* Au₂Lu (#191), under uniaxial strain of +1.2% in the [0001] direction: r2SCAN+D4 mean atomic volume 20.5 Å^3/atom
* PSb₂Te₃Y₆ (#12): r2SCAN+rVV10 mean atomic volume 28.2 Å^3/atom
* Bi₄Pb₆Se₂SnTe₁₁ (#2): r2SCAN meta-GGA mean atomic volume 35.8 Å^3/atom
* TiNb2In (P42/mmc): PET-OMat-S (machine-learned potential) mean atomic volume 18.8 Å^3/atom
* GeSSe (#31): rVV10 mean atomic volume 22.0 Å^3/atom
* C₁₀H₈I₂N₂Pd (#15): r2SCAN+rVV10 mean atomic volume 12.6 Å^3/atom [lab value: volume 13.17 Å³/atom (293 K, diffraction)]
* CuGa₃Ni₅ (#193): r2SCAN meta-GGA mean atomic volume 11.6 Å^3/atom
* In2GaAl2N5 (R3m), +2% uniaxial strain along [1-100]: GGA-PBEsol mean atomic volume 12.7 Å^3/atom